DFT results

With r²SCAN, we obtain for Fe12Sc2P7 [Pm] a formation energy of -0.6 eV/atom.
Calculations on SnVO4 [I41md] with r2SCAN+U yield a switching barrier upper bound of 272 meV/atom.
With r²SCAN, we obtain for Ga6Sr5O14 [P21/c] a formation energy of -2.6 eV/atom.
With GGA-PBEsol, we obtain for Mn2Cl2BrI [Cm] (parallel spins) a largest spin moment on one atom of 4.568 μB.
With r²SCAN, we obtain for PdAg3F8 [C222] a hydrostatic bulk modulus of 21.4 GPa.
Calculations on Cs5NaCl6 [C2/m] with r2SCAN+rVV10 yield an electrons per atom (filled shells, Cs 5p) of 6.0, a band centre from the valence band top (filled shells, Cs 5p) of -5.95 eV, an electrons per atom (filled shells, Cl 3p) of 5.8 and a band centre from the valence band top (filled shells, Cl 3p) of -0.37 eV.
Calculations on the Va_Hf defect in ZrHfO4 [P-4m2] (growth conditions most conducive to defect formation) with r2SCAN with HSE06 band edges yield a formation energy with Fermi level in mid gap of 0.88 eV.
Calculations on Mg3La [Fm-3m] with r²SCAN yield a mean Bader charge (La) of 0.56 e and a mean Bader charge (Mg) of -0.19 e.
Calculations on Cu9Co4Zr11 [Cmmm] with r²SCAN yield a states at the Fermi level of 0.77 per eV per atom.
Calculations on η-UO3 with r²SCAN yield a volume of 13 Å³/atom. In experiments on UO3 (Pm-3m), the volume is 17.82 Å³/atom (diffraction).
With rVV10, we obtain for PdPtSe4 [C2/m] (biaxially strained by -1.5% in the (100) plane) a lowest optical phonon at the zone centre (negative if imaginary) of 82.75 cm⁻¹.
Calculations on LaTe2 [P4/nmm] with r2SCAN+rVV10 yield a field gradient Vzz (La) of -2.22 ×10²¹ V/m², a field gradient's asymmetry (La) of 0.00, a quadrupole coupling size (La) of 11.1 MHz and a highest NQR line (La) of 2.37 MHz.
Calculations on CdK3F6 [P-1] with HSE06 yield a calculated least direct gap of 0.96 eV.
Calculations on SnWO5 [P4/nmm] with r2SCAN+rVV10 yield a density of 6.67 g/cm³, an energy above competing phases of 206 meV/atom and a cohesive energy of 5.69 eV/atom.
Calculations on CuNaO2 [C2/m] with r²SCAN yield a highest polar longitudinal frequency of 723 cm-1.
With HSE06, we obtain for a Va_Te-Ag_Cd pair in zinc-blende CdTe a binding energy (positive if they attract) (Ag_Cd(-1) + v_Te(+2) → Ag_Cd–v_Te(+1)) of 0.82 eV and a binding energy (positive if they attract) (Ag_Cd(-1) + v_Te(0) → Ag_Cd–v_Te(-1)) of 0.35 eV.